Simulation summary

stannite Cu₂ZnGeSe₄ (space group I-42m), biaxially strained by -2% in the (001) plane by HISS -> average volume per atom 21.4 Å³ per atom [measured: unstrained Cu2ZnGeSe4 (I-42m): volume = 21.73 Å³/atom (diffraction)]
alpha-TiPd by EAM (force field) -> average volume per atom 16.6 Å³ per atom [measured: TiPd (Pm-3m): volume = 16.08 Å³/atom (diffraction)]
rhombohedral Mg₂HgZn₂Te₅ (space group R3m), P = 2 GPa by DFT-LDA -> average volume per atom 30.0 Å³ per atom
orthorhombic S₈O (space group Pca2₁) by rev-vdW-DF2 -> average volume per atom 23.0 Å³ per atom [measured: volume = 23.66 Å³/atom (diffraction)]
orthorhombic Y₂O₂(CO₃) (space group Cmcm) by r2SCAN meta-GGA -> average volume per atom 12.1 Å³ per atom
Mn3Sn5Br16 (space group Cm) by r2SCAN+U+rVV10 -> average volume per atom 32.3 Å³ per atom
monoclinic Sr₃Pd₄Sn₂ (space group C2/m) by r2SCAN meta-GGA -> average volume per atom 25.0 Å³ per atom
triclinic TlTeS (space group P1), biaxially strained by +2.25% in the (001) plane by DFT (PBEsol) -> average volume per atom 29.4 Å³ per atom
trigonal Ac₃Al₂VO₉ (space group P-3m1) by r2SCAN+U -> average volume per atom 11.9 Å³ per atom
c-TiS₂, biaxially strained by -2.25% in the (110) plane by HSE06 hybrid DFT -> average volume per atom 18.9 Å³ per atom [measured: unstrained TiS2 (C2/m): volume = 39.12 Å³/atom (diffraction)]
triclinic Tl₂GeSe₃ (space group P-1), biaxially strained by -1.5% in the (001) plane by PET-MAD-S 1.6 (machine-learned potential) -> average volume per atom 29.8 Å³ per atom
tetragonal Hf₃ZrCN₃ (space group P4/mmm) by HISS -> average volume per atom 11.8 Å³ per atom
rhombohedral ZnCo₂HfO₆ (space group R3) by r2SCAN+U -> average volume per atom 10.0 Å³ per atom
monoclinic ordered GaP₀.₅Sb₀.₅ (space group Cm) by PET-OMAD-S (machine-learned potential) -> average volume per atom 23.9 Å³ per atom
orthorhombic ZrPtSb (space group Pnma) by HSE06 hybrid DFT -> average volume per atom 19.6 Å³ per atom
SrCaBe4N4 (space group P-3m1) by r2SCAN meta-GGA -> average volume per atom 9.6 Å³ per atom
monoclinic OsICl₆ (space group C2/m) by r2SCAN+rVV10 -> average volume per atom 27.8 Å³ per atom
tetragonal CdSb₂ (space group I4₁/amd) by r2SCAN+rVV10 -> average volume per atom 34.6 Å³ per atom
rhombohedral U₂SbTe (space group R-3m) by r2SCAN+rVV10 -> average volume per atom 30.6 Å³ per atom
monoclinic Ag₂HgSiTe₂Se₂ (space group C2) by HSE06+D3 -> average volume per atom 26.9 Å³ per atom
RuCu2 (space group P-3m1) by BLYP -> average volume per atom 13.4 Å³ per atom
ScAl13N14 (space group P3) by r2SCAN meta-GGA -> average volume per atom 10.7 Å³ per atom
orthorhombic HfZr₂TiO₈ (space group C222) by DFT (PBEsol) -> average volume per atom 13.4 Å³ per atom
Fr2NiF6 (space group Fm-3m) by PET-MAD-S 1.6 (machine-learned potential) -> average volume per atom 20.0 Å³ per atom
tetragonal ThMn₂Si₂ (space group I4/mmm) by r2SCAN meta-GGA -> average volume per atom 17.6 Å³ per atom [measured: volume = 16.70 Å³/atom (diffraction)]
rhombohedral Ir₄Cu₃ (space group R3) by SCAN+rVV10 (remark: doubtful: the cell isn't fully relaxed) -> average volume per atom 12.7 Å³ per atom
trigonal SrCd₅Bi₄ (space group P-3m1) by r2SCAN meta-GGA -> average volume per atom 31.1 Å³ per atom
Co3V2O8 (space group Cmce) by r2SCAN meta-GGA -> average volume per atom 10.8 Å³ per atom [measured: volume = 11.07 Å³/atom (diffraction)]
trigonal Th₂NAsO (space group P3m1) by r2SCAN meta-GGA -> average volume per atom 19.9 Å³ per atom
TiVF6 (space group I4/mmm) by PET-OMat-S (machine-learned potential) -> average volume per atom 15.8 Å³ per atom
orthorhombic Li₂CuO₂ (space group Immm) by r2SCAN meta-GGA -> average volume per atom 9.7 Å³ per atom [measured: volume = 9.62 Å³/atom (diffraction)]
orthorhombic Zr₄Si₄As₂SeS (space group Amm2) by r2SCAN meta-GGA -> average volume per atom 17.9 Å³ per atom